First-principles data

| compound | symmetry | theory | result | experiment |
|---|---|---|---|---|
| PdTeSe | P3m1, trigonal | r²SCAN+rVV10 | energy above hull (E_hull) 0.0 meV/atom; cohesive energy E_c 3.56 eV per atom; density of states at the Fermi level 0.43 per eV per atom; γ_band 3.06 mJ/(mol K²); ρ_calc 7.88 g cm⁻³; formation energy with SOC -0.337 eV per atom | - |
| RhPd2PtSn2 intermetallic | Pmc2_1, orthorhombic | r2SCAN | energy above hull (E_hull) 17 meV/atom; cohesive energy E_c 4.78 eV per atom; density of states at the Fermi level 0.23 per eV per atom; γ_band 3.24 mJ/(mol K²); ρ_calc 12.45 g cm⁻³; formation energy with SOC -0.459 eV per atom | - |
| Sr2Rh5B2 | R-3m | r2SCAN | energy above hull (E_hull) 0.0 meV/atom; cohesive energy E_c 5.30 eV per atom; density of states at the Fermi level 0.62 per eV per atom; γ_band 13.14 mJ/(mol K²); ρ_calc 8.38 g cm⁻³ | - |
| CaC2-type YC2 | - | r2SCAN | energy above hull (E_hull) 53 meV/atom; cohesive energy E_c 6.81 eV per atom; density of states at the Fermi level 0.25 per eV per atom; γ_band 1.74 mJ/(mol K²); ρ_calc 4.49 g cm⁻³ | cohesive energy = 6.81 eV per atom (tetragonal, atomization energy from thermochemical data at 298 K), Sommerfeld coefficient = 2.79 mJ/(mol K²) (by heat capacity), density = 4.58 g/cm³ (X-ray density) |
| Y3Sc4Pt4 intermetallic | Immm, orthorhombic | r2SCAN | energy above hull (E_hull) 82 meV/atom; cohesive energy E_c 5.68 eV per atom; density of states at the Fermi level 1.00 per eV per atom; γ_band 26.0 mJ/(mol K²); ρ_calc 8.39 g cm⁻³; formation energy with SOC -1.029 eV per atom | - |
| bismuth neptunium fluoride (BiNpF) | C2/m, monoclinic | r2SCAN | energy above hull (E_hull) 169 meV/atom; cohesive energy E_c 4.54 eV per atom; density of states at the Fermi level 0.03 per eV per atom; γ_band 0.24 mJ/(mol K²); ρ_calc 10.21 g cm⁻³; formation energy with SOC -1.942 eV per atom | - |
| barium niobium oxide (Ba4Nb3O10) | I4/mmm, tetragonal | r2SCAN | energy above hull (E_hull) 0.0 meV/atom; cohesive energy E_c 6.37 eV per atom; density of states at the Fermi level 0.26 per eV per atom; γ_band 10.2 mJ/(mol K²); ρ_calc 6.54 g cm⁻³ | - |
| rubidium silver manganese bromide (RbAgMn2Br8) | P-3, trigonal | r²SCAN+U+rVV10 | energy above hull (E_hull) 96 meV/atom; density of states at the Fermi level 0.20 per eV per atom; γ_band 5.5 mJ/(mol K²); ρ_calc 4.34 g cm⁻³ | - |
| Ti2VIr intermetallic | Ama2, orthorhombic | r2SCAN | energy above hull (E_hull) 77 meV/atom; cohesive energy E_c 5.88 eV per atom; density of states at the Fermi level 0.86 per eV per atom; γ_band 8.12 mJ/(mol K²); ρ_calc 9.45 g cm⁻³; formation energy with SOC -0.597 eV per atom | - |
| copper vanadium sulfide (CuV4S8) | F-43m, cubic | r2SCAN | energy above hull (E_hull) 6 meV/atom; cohesive energy E_c 4.58 eV per atom; density of states at the Fermi level 0.67 per eV per atom; γ_band 20.5 mJ/(mol K²); ρ_calc 3.84 g cm⁻³ | - |
| La3Pt intermetallic | Pnma, orthorhombic | r2SCAN | energy above hull (E_hull) 9 meV/atom; cohesive energy E_c 5.06 eV per atom; density of states at the Fermi level 0.84 per eV per atom; γ_band 7.96 mJ/(mol K²); ρ_calc 7.88 g cm⁻³; formation energy with SOC -0.684 eV per atom | - |
| Sc4Mg3Fe | P4/mmm | r2SCAN | energy above hull (E_hull) 37 meV/atom; cohesive energy E_c 3.26 eV per atom; density of states at the Fermi level 0.76 per eV per atom; γ_band 14.40 mJ/(mol K²); ρ_calc 2.95 g cm⁻³ | - |
| hafnium antimonide (Hf3Sb) | I-4, tetragonal | r2SCAN | energy above hull (E_hull) 0.0 meV/atom; cohesive energy E_c 5.85 eV per atom; density of states at the Fermi level 0.55 per eV per atom; γ_band 5.16 mJ/(mol K²); ρ_calc 12.28 g cm⁻³; formation energy with SOC -0.440 eV per atom | density = 12.37 g/cm³ (Fe3P type, X-ray density, X-ray powder diffraction) |
| Co2Pt3 intermetallic | I4/mmm, tetragonal | r2SCAN | energy above hull (E_hull) 1 meV/atom; cohesive energy E_c 5.44 eV per atom; density of states at the Fermi level 0.68 per eV per atom; γ_band 8.05 mJ/(mol K²); ρ_calc 16.98 g cm⁻³; formation energy with SOC -0.131 eV per atom | - |
| Ti6IrSb | Pm-3 | r2SCAN | energy above hull (E_hull) 16 meV/atom; cohesive energy E_c 5.24 eV per atom; density of states at the Fermi level 1.14 per eV per atom; γ_band 21.60 mJ/(mol K²); ρ_calc 7.54 g cm⁻³; formation energy with SOC -0.516 eV per atom | - |
| holmium nickel silicide (HoNi5Si3) | Pnma, orthorhombic | r2SCAN | energy above hull (E_hull) 0.0 meV/atom; density of states at the Fermi level 0.43 per eV per atom; γ_band 9.18 mJ/(mol K²); ρ_calc 7.89 g cm⁻³ | - |